Computed values

Crystal	Symmetry	System	Functional	Remark	Result	expt.
Al2Ga2Lu	I4/mmm, no. 139	under biaxial strain of +2% in the (001) plane, other dimensions fixed	r2SCAN meta-GGA	-	average nearest-neighbor distance ⟨dNN⟩ 2.644 Å; minimum first-shell distance around Ga 2.429 Å; longest Ga bond length in the first coordination shell 2.596 Å	-
ordered Hf0.75Zr1.25S	Cm, no. 8	-	optB88-vdW	doubtful: it includes the strain energy of another functional's geometry	enthalpy of formation -1.17 eV per atom	-
ordered Cs0.5Rb0.5EuSb	P4mm, no. 99	-	r2SCAN+rVV10 shifted to the HSE06 gap	-	calculated offset of the absorption onset above the band gap 0.04 eV; energy at which direct absorption first reaches 10 per micrometre 1.77 eV; direct optical absorption coefficient α at λ = 589 nm 8.0 per μm; ideal solar cell efficiency for a 0.5 μm thick absorber with direct absorption only 31.0 %	-
Ca5O12P3	P6_3/m, no. 176	-	r2SCAN meta-GGA	-	electron population outside the atomic regions per formula unit 0.45	-
MoSn2	P6222	(10-10) surface	r2SCAN+rVV10	-	E_surf 1.45 J/m2	-
a-Lu0.48Zr0.45Ta0.07O1.795	-	-	r2SCAN+rVV10	a learned potential made the glass	mean Born effective charge of lutetium 3.73 e; mean Born effective charge of oxygen -2.47 e; mean Born effective charge of tantalum 5.73 e; mean Born effective charge of zirconium 4.97 e	-
rubidium dihydrogen phosphite(100) slab	P2_1/c, no. 14	H-terminated, with HO, P (out of RbPO), a half layer of O, RbO (out of RbPO), H and O beneath, from the bulk band edges	r2SCAN meta-GGA	-	surface electron affinity (EA) -1.12 eV	-
Li4Mn3NbS8	R-3m	-	r2SCAN meta-GGA	-	volume 16.9 Å³/atom	-
C9H4Cl3IO	P-1, no. 2	-	rVV10	-	volume 14.7 Å³/atom	volume = 15.76 Å³/atom (296 K, diffraction)
AgLi2NbS4	Pmn2_1, no. 31	-	r2SCAN shifted to the HSE06 gap	-	energy at which direct absorption first reaches 1 per micrometre 2.94 eV; calculated offset of the absorption onset above the band gap 0.12 eV; energy at which direct absorption first reaches 10 per micrometre 2.99 eV; direct optical absorption coefficient α at λ = 589 nm 0.00 per μm; ideal solar cell efficiency for a 0.5 μm thick absorber with direct absorption only 5.2 %	-
red lead	Pbam, no. 55	under biaxial strain of +1% in the (001) plane, other dimensions fixed	HSE06 hybrid DFT	-	calculated direct band gap 2.661 eV; harmonic mean of the directional hole effective masses 0.730 m0; strain energy 0.759 meV atom⁻¹; average in-plane normal stress (+ tensile, − compressive) 0.684 GPa	-
C6H2Br4	P2_1/c, no. 14	-	PET-MAD-S 1.6+D3(BJ) (machine-learned potential)	-	enthalpy of formation -0.02 eV per atom	-
Ba6MgSr2	C2/m, no. 12	single Ba ↔ Sr site swap, charge: 0	r2SCAN meta-GGA	-	site-exchange energy for two neighboring atoms -0.02 eV	-
Ti3B4 (001) (Immm)/Nb3B4 (001) (Immm) stack	-	-	r2SCAN+rVV10	-	work of separation (WoS) 6.52 J/m2; shortest interfacial contact distance 2.52 Å; interfacial contact potential -0.444 eV	-
MgHgS2	P3m1	-	rSCAN	-	enthalpy of formation -0.96 eV per atom	-
Ta3Mo(PO4)6	R3	-	HSE06 hybrid DFT	-	largest unsigned sphere-projected magnetic moment among molybdenum sites 1.75 μ_B	-